r2SCAN+U run on iron phosphate-II finished: bulk modulus = 111 GPa; vs measured: bulk modulus = 104 GPa (high-pressure neutron powder diffraction)
r²SCAN run on Ge2Si in P4_2/ncm, #138 finished: bulk modulus = 75 GPa